First-principles data

| compound | symmetry | system | functional | remark | result |
|---|---|---|---|---|---|
| Sn3MoF9 | Cc | - | r²SCAN+U | - | calculated band gap 3.2 eV |
| LiSi2N3 | Cmc21 | - | r²SCAN+rVV10 | - | magnetic moment 0.0 μB/atom |
| C10H12O2S4W | P-1 | - | r²SCAN+rVV10 | - | electrons per atom (filled shells, W 5d) 4.8; band centre from the valence band top (filled shells, W 5d) -2.91 eV; electrons per atom (filled shells, H 1s) 0.6; band centre from the valence band top (filled shells, H 1s) -5.17 eV; electrons per atom (filled shells, C 2p) 2.8; band centre from the valence band top (filled shells, C 2p) -5.27 eV |
| TiPt8 | I4/mmm | - | r2SCAN | metallic, and in good metals electrons carry most of the heat | electronic thermal conductivity by Wiedemann Franz at 300 K 60 W/(m K); bulk over shear modulus 2.91; longitudinal sound speed 4.45 km/s; transverse sound speed 2.16 km/s; mean sound speed 2.43 km/s; Debye temperature 292 K; minimum lattice thermal conductivity 0.80 W/(m K) |
| dicesium disulfide (Cs2S2) | Immm | - | r²SCAN+rVV10 | - | hole mass (along b) 1.3 m_e; hole mass (along c) 1.8 m_e; hole mass (along a) 2.2 m_e |
| Sc6AsS5 | C2/m | - | vdW-DF2 | - | density of states within about 0.4 eV of the Fermi level 0.622 states/eV per atom |
| HoPo | Fm-3m | - | r²SCAN+rVV10 | - | plasma frequency 5.62 eV; rms Fermi velocity 7.50 ×10⁵ m/s; resistivity times mean free path 12.5 ×10⁻¹⁶ Ω m² |
| Sc2Mg3 | R-3m | - | r2SCAN | - | electrons per atom (filled shells, Sc 3d) 2.0; band centre from the Fermi level (filled shells, Sc 3d) -0.90 eV |
| MgLi2SiSe4 | I-42m | - | PET-OMAD-S (machine-learned potential) | - | bulk modulus 37 GPa |
| KPu4Br8 | R-3m | - | r²SCAN+rVV10 | - | formation energy -1.7 eV/atom |
| β-silicon nitride | - | He interstitial migration, q = 0 | HSE06 | this method missed its lab check | migration barrier (along [0 0 1]) 0.00 eV |
| AgGaSi3H2Cl3 | C2/m | - | HSE06 | - | calculated band gap 2.2 eV |
| Ag5InF8 | I-4 | - | HSE06 | - | calculated band gap 1.9 eV |
| YNi2Al3 | P6/mmm | - | r2SCAN | - | wavelength (dip in reflectance) 550 nm; reflectance (dip in reflectance) 44 % |
| cesium oxide (Cs2O) | P-3m1 | - | r²SCAN+rVV10 | - | magnetic moment 0.0 μB/atom |
| ScMgZrZn | F-43m | - | r2SCAN | - | states at the Fermi level 0.57 per eV per atom |
| LaPd5Sb | R-3 | - | r2SCAN | - | elastic constant (C15) -1.1 GPa |
| C6H14Cl3N2NaO8 | P-1 | - | r²SCAN+rVV10 | - | elastic constant (C45) 0.0 GPa; elastic constant (C46) -0.7 GPa; elastic constant (C56) -0.5 GPa |
| LaNi2In | Pmma | - | r2SCAN | metallic, and in good metals electrons carry most of the heat | electronic thermal conductivity by Wiedemann Franz at 300 K 22 W/(m K); bulk over shear modulus 2.89; longitudinal sound speed 3.87 km/s; transverse sound speed 1.88 km/s; mean sound speed 2.11 km/s; Debye temperature 234 K; minimum lattice thermal conductivity 0.59 W/(m K) |
| Nb2PtTe6 | C2/m | - | r²SCAN+rVV10 | - | formation energy -0.5 eV/atom |
| NiIr2Sn4 | R-3m | - | r2SCAN | - | bulk modulus 134 GPa |
| CaLa2GeO6 | P21/c | - | a hybrid's calculation of manganese's light (HSE06 ΔSCF on r²SCAN+U's structure, scaled to measurement) | - | energy of Mn²⁺'s emission 1.897 eV |
| BaY4Si5O17 | P21/m | - | r2SCAN | - | elastic constant (C11) 190 GPa; elastic constant (C12) 85.6 GPa; elastic constant (C13) 90.0 GPa; elastic constant (C22) 156 GPa; elastic constant (C23) 71.1 GPa; elastic constant (C33) 246 GPa |
| KLYF (KLiYF5) | P21/c | Y_Li | r²SCAN with HSE06 band edges | - | zero phonon line (hole capture at charge +1) 7.22 eV; relaxation energy (hole capture at charge +1) 1.80 eV; mean phonon energy (hole capture at charge +1) 45 meV; lower bound on the Huang Rhys factor (hole capture at charge +1) 40.2; classical barrier to nonradiative capture (hole capture at charge +1) 4.09 eV; emission peak if radiative (hole capture at charge +1) 5.42 eV |
| IrSe2F | P3m1 | - | r²SCAN+rVV10 | - | layer strain when freed -0.3 %; layer spacing in the crystal 6.43 Å; shortest contact between layers 3.17 Å |
| CdAl4As4Se | R3m | - | r²SCAN+rVV10 | - | bulk modulus 72 GPa |
| PbTe3 | P4/mmm | - | LDA | - | lowest optical phonon at the zone centre (negative if imaginary) 34.67 cm⁻¹ |
| NaAgInCl6 | P312 | - | r²SCAN+rVV10 | - | electrons per atom (filled shells, Ag 4d) 9.6; band centre from the Fermi level (filled shells, Ag 4d) -3.17 eV; electrons per atom (filled shells, In 5s) 0.8; band centre from the Fermi level (filled shells, In 5s) -6.99 eV; electrons per atom (filled shells, In 5p) 1.4; electrons per atom (filled shells, Cl 3p) 5.5 |
| SrYAgSe3 | Pnma | - | r²SCAN+rVV10 | - | energy above hull 9 meV/atom; cohesive energy 4.68 eV/atom; density 5.70 g/cm³ |
| C22H24N4NiO8 | P-1 | - | r²SCAN+rVV10 | - | electron density of states mass 8.9 m_e; effective density of conduction states at 300 K 6.7e+20 per cm³; distance to the next conduction band of its spin 0.00 eV; distance to the conduction bottom of the other spin 0.02 eV; hole mass 2.0 m_e; hole density of states mass 2.2 m_e |
| BaCuBiS3 | P21/m | +0.75% uniaxial strain along [010] | r2SCAN | - | electron effective mass 0.42 m_e |
| SrBe3O4 | P-62c | Cl_O, site 2d at 2/3 1/3 0.25, in the growth that favours it most | r²SCAN with HSE06 band edges | - | formation energy with Fermi level in mid gap 1.25 eV |